[PBE0] spinel Sc2CdS4, geometry optimized with r2SCAN: calculated smallest valence-to-conduction band separation at the same k-point = 2.65 eV [observed: band gap 2.3 eV (spinel)]
[HSE06] β-Ga2O3: calculated smallest valence-to-conduction band separation at the same k-point = 4.20 eV, calculated band gap with SOC = 4.18 eV [observed: smallest direct gap 4.9 eV (β, ARPES), band gap 4.8 eV (β, 298 K)]
[HSE06] SrSi6N8 [Imm2]: calculated smallest valence-to-conduction band separation at the same k-point = 4.86 eV
[r2SCAN+U] monoclinic KNi2(SeO4)2(OH)·H2O [Cm]: calculated smallest valence-to-conduction band separation at the same k-point = 3.51 eV
[HSE06+D3] orthorhombic Al3InSb4 [Pmn2_1]: calculated smallest valence-to-conduction band separation at the same k-point = 1.50 eV, calculated band gap with SOC = 1.19 eV, ρ = 4.84 g/cm3, decomposition energy (negative if stable) = 9 meV/atom
[HSE06] hexagonal PdBaO3 [P6_3/mmc]: calculated smallest valence-to-conduction band separation at the same k-point = 1.63 eV
[RPBE] zinc-blende CuCl [F-43m]: calculated smallest valence-to-conduction band separation at the same k-point = 0.57 eV [observed: band gap 3.3 eV (at the zone centre)]
[HSE06] triclinic C24H12B2N4S4 [P-1]: calculated smallest valence-to-conduction band separation at the same k-point = 1.15 eV, calculated band gap with SOC = 1.08 eV
[r2SCAN] monoclinic Nb2SrO6: calculated smallest valence-to-conduction band separation at the same k-point = 3.53 eV [observed: band gap 4.18 eV (powder, UV-vis diffuse reflectance absorption edge)]
[HSE06] monoclinic Na2Cs2B10O17 [C2/c]: calculated smallest valence-to-conduction band separation at the same k-point = 6.50 eV, calculated band gap with SOC = 6.46 eV
[r2SCAN+rVV10] Na2ScInI6 [R3]: calculated smallest valence-to-conduction band separation at the same k-point = 1.95 eV, calculated band gap with SOC = 1.80 eV
[HSE06] Rb2SrSn2S4 [C2/m]: calculated smallest valence-to-conduction band separation at the same k-point = 1.46 eV, calculated band gap with SOC = 1.35 eV, calculated smallest direct gap including spin–orbit coupling (SOC) = 1.45 eV
[HSE06] Sr2SmNbO6 [P21/c] (remark: 4f levels left out): calculated smallest valence-to-conduction band separation at the same k-point = 4.91 eV
[HSE06] tetragonal Bi2Mg2KCs [P4mm]: calculated smallest valence-to-conduction band separation at the same k-point = 1.03 eV, calculated band gap with SOC = 0.31 eV, calculated smallest direct gap including spin–orbit coupling (SOC) = 0.42 eV
[r2SCAN+rVV10] orthorhombic HfRb2Se3 [Cmcm]: calculated smallest valence-to-conduction band separation at the same k-point = 1.81 eV, calculated band gap with SOC = 1.79 eV
[r2SCAN+rVV10] wurtzite InSb: calculated smallest valence-to-conduction band separation at the same k-point = 0.11 eV [observed: InSb (ZnS type, F-43m): band gap 0.17 eV (298 K)]
[HSE06] monoclinic PuPbCs2O6 [C2/m]: calculated smallest valence-to-conduction band separation at the same k-point = 1.69 eV
[HSE06] monoclinic Ba2GeS4 [P2_1/m]: calculated smallest valence-to-conduction band separation at the same k-point = 3.49 eV, calculated band gap with SOC = 3.49 eV
[HSE06] La3ScO6 [Ia-3]: calculated smallest valence-to-conduction band separation at the same k-point = 4.21 eV, ρ = 5.60 g/cm3, decomposition energy (negative if stable) = 108 meV/atom
[GW (G₀W₀@r2SCAN)] thortveitite-type In2Ge2O7 [C2/m]: calculated smallest valence-to-conduction band separation at the same k-point = 4.53 eV, renormalisation factor Z at the valence-band maximum = 0.77, spectral weight of the quasiparticle peak at the CBM = 0.84, calculated band gap with SOC = 4.53 eV, calculated smallest direct gap including spin–orbit coupling (SOC) = 4.53 eV [observed: band gap 4.43 eV]
[HSE06] triclinic CuY3O6 [P-1]: calculated smallest valence-to-conduction band separation at the same k-point = 2.51 eV
[HSE06] double perovskite NbInBa2O6: calculated smallest valence-to-conduction band separation at the same k-point = 5.25 eV, calculated band gap with SOC = 5.20 eV, ρ = 6.76 g/cm3, decomposition energy (negative if stable) = -55 meV/atom
[r2SCAN+U] monoclinic MoGdO4F [P2_1/c]: calculated smallest valence-to-conduction band separation at the same k-point = 4.36 eV, calculated band gap with SOC = 4.25 eV
[HSE06] monoclinic WTl2Br8 [C2/m]: calculated smallest valence-to-conduction band separation at the same k-point = 0.34 eV, calculated band gap with SOC = 0.24 eV, calculated smallest direct gap including spin–orbit coupling (SOC) = 0.25 eV